First-principles data

C40 tantalum disilicide (space group P6_222, #180) by PBE -> mass density 8.95 g/cm3, energy above the lowest-energy combination of other phases -151 meV/atom, cohesive energy 6.23 eV atom⁻¹, total DOS at the Fermi energy 0.36 per eV per atom; vs experimental value: density 9140 kg/m³ (C40)
epsilon-FeO(OH) (space group Pmn21) by r²SCAN -> mass density 4.48 g/cm3, energy above the lowest-energy combination of other phases 11 meV/atom, cohesive energy 4.61 eV atom⁻¹; vs experimental value: FeO(OH) (goethite, Pnma): density 4.26 g/cm³ (printed as specific gravity)
La8CoO (space group P-3m1) by r²SCAN -> ΔHf -0.6 eV atom⁻¹
ordered MoS0.5SeTe0.5 (space group P2_1/m, #11), +2.4% (001) biaxial strain, out-of-plane dimension fixed by HSE06@PBE -> computed E_gap 1.1 eV
KNaSe (space group Pnma), (100) surface, 8.1 Å film by HSE06@PBE -> computed lowest direct bandgap 2.473 eV
mercury uranium oxide Hg2UO4 (space group P2/m, #10) by HSE06 -> computed Eg^dir 3.06 eV
lanthanum sulfide La3S4 (space group I-43d, #220) by r²SCAN -> mass density 5.39 g/cm3, cohesive energy 5.84 eV atom⁻¹, total DOS at the Fermi energy 0.937 per eV per atom; vs experimental value: density 5.34 g/cm³ (pycnometry), cohesive energy 971.2 kcal/mol
gallium oxide Ga4O5 (space group Pmm2, #25) by r²SCAN -> mass density 4.34 g/cm3, cohesive energy 4.69 eV atom⁻¹
ordered InTeBr0.5Cl0.5 (space group Pm, #6) by HSE06 -> computed Eg^dir 2.42 eV
Ba4As2Te (space group Fd-3m, #227) by HSE06 -> computed Eg^dir 1.88 eV
Sn2AsBr (space group Pmn21), -1% biaxial strain in the (010) plane by rev-vdW-DF2 (remark: doubtful: the gap is so narrow that the bands may be crossed or inverted) -> computed lowest direct bandgap 0.703 eV
hcp Cd (space group P63/mmc), +1.6% uniaxial strain along [0001], other dimensions held by PBEsol -> lowest Γ-point phonon frequency excluding acoustic modes (imaginary reported as negative) 34.83 cm⁻¹, ρph(300 K) in the ab plane 11.38 μΩ cm, phonon-limited electrical resistivity ρc at 300 K 18.26 μΩ cm, λe-ph 0.795, conduction-electron mean free path at 300 K 9.691 nm; vs experimental value: unstrained Cd (P63/mmc): resistivity 6.8 μΩ cm (in the basal plane, 298 K), resistivity 7.79 μΩ cm (single crystal, along c, at normal temperature), electron–phonon coupling constant 0.38 (by McMillan's formula, inverted McMillan formula from Tc and the Debye temperature)
barium strontium calcium oxide BaSr4CaO6 (space group C2/m, #12) by a calculation of effective masses (r2SCAN on HSE06's structure, without spin-orbit coupling) -> smallest principal effective mass of holes 1.32 mₑ, mh* along the heaviest direction 3.94 mₑ, energy separation between the highest and second-highest valence bands at the VBM k-point 0.07 eV, closest approach in energy of the next band to the lowest conduction band in the vicinity of the CBM 0.96 eV, smallest separation ΔE_min to the next band for near-edge hole states 0.01 eV
ordered Hf0.25Ti0.75C (space group Pm-3m, #221) by r²SCAN (remark: doubtful: it includes the strain energy of another functional's geometry) -> ΔHf -1.0 eV atom⁻¹
zirconium monophosphide (space group P6_3/mmc, #194) by PET-OMAD, Reuss's bound at 300 K (on a structure that the potential relaxed and DFT didn't) -> MLFF Reuss bound on the bulk modulus at T = 300 K 129 GPa
sodium lithium zinc oxide NaLiZnO2 (space group C2/m, #12) by r2SCAN, averaged at 300 K -> average hole effective mass 1.92 mₑ
KTl2BSe3 (space group P2_1/m, #11) by r²SCAN -> r2SCAN electronic dielectric constant 6.37
cesium copper chloride CsCu2Cl3 (space group Cmcm, #63) by PBE -> mass density 3.55 g/cm3, energy above the lowest-energy combination of other phases -4 meV/atom, cohesive energy 3.00 eV atom⁻¹
Zr2V4N3 (space group P-421m) by PBE -> net spin moment 0.0 μB/atom
boron nitride (space group Fmm2, #42), -0.5% isotropic strain within the (010) plane by LDA -> computed E_gap 3.3 eV; vs experimental value: unstrained BN (hexagonal, P63/mmc): band gap 6.4 eV (approximate)
PtBrCl (space group P-1) by DD-r2SCANH with spin-orbit coupling -> offset of the lowest direct gap above the band gap computed with DD-r²SCANH 0.35 eV
TiNb intermetallic (space group Pm-3m, #221) by r²SCAN -> computed E_gap 0.0 eV
ScNiAl2 intermetallic (space group Cmcm, #63) by PBEsol, fully quasi-harmonic -> fully quasi-harmonic average linear thermal expansivity at 300 K using the PBEsol functional 11.1 ppm/°C
ZrSnSe2S2 (space group Cmmm, #65), (3+3) SL by PBEsol -> average distance d_avg from Se to the 3 nearest atoms 2.660 Å
magnesium hafnate (space group R-3, #148) by PBE0 -> cell volume per atom 11 Å³/atom
1T-zirconium(IV) telluride (space group P-3m1, #164) by r2SCAN+rVV10 -> planar-surface αs 57 %, negative of the ratio of the real to the imaginary part of the permittivity at 633 nm 0.25, reflectance R at λ = 633 nm 49 %, visible light transmission (VLT) at 10 nm film thickness 57 %, ΔR between polarizations at 633 nm 31 points, mean imaginary relative permittivity ε″ due to interband transitions in the 800–2500 nm range 15.0
lithium beryllium hydride LiBe3H7 (space group C2, #5) by r²SCAN -> mass density 0.75 g/cm3, energy above the lowest-energy combination of other phases 53 meV/atom, cohesive energy 2.79 eV atom⁻¹
V2CN (space group P4/mmm, #123), ISPIN = 1 by r²SCAN -> compression modulus 331 GPa
cesium palladium bromide Cs2PdBr5 (space group I4/mmm, #139), compare: elements by PBE -> PBE-optimized volume 40.33 Å³/atom, energy of formation calculated with the PBE functional -1.122 eV atom⁻¹
CaZnNCl (space group P6_3mc, #186) by r²SCAN -> ΔHf -1.2 eV atom⁻¹
lead zinc selenide PbZnSe2 (space group P-4m2, #115) by PBEsol (remark: doubtful: the cell is unstable against strain in DFT) -> stiffness matrix element C11 58.49 GPa, stiffness matrix element C12 27.65 GPa, stiffness matrix element C13 43.38 GPa, stiffness matrix element C33 75.08 GPa, stiffness matrix element C44 -27.55 GPa
ordered K0.5Na0.5CaCO3F (space group P-3m1, #164) by HSE06 -> ΔHf -2.4 eV atom⁻¹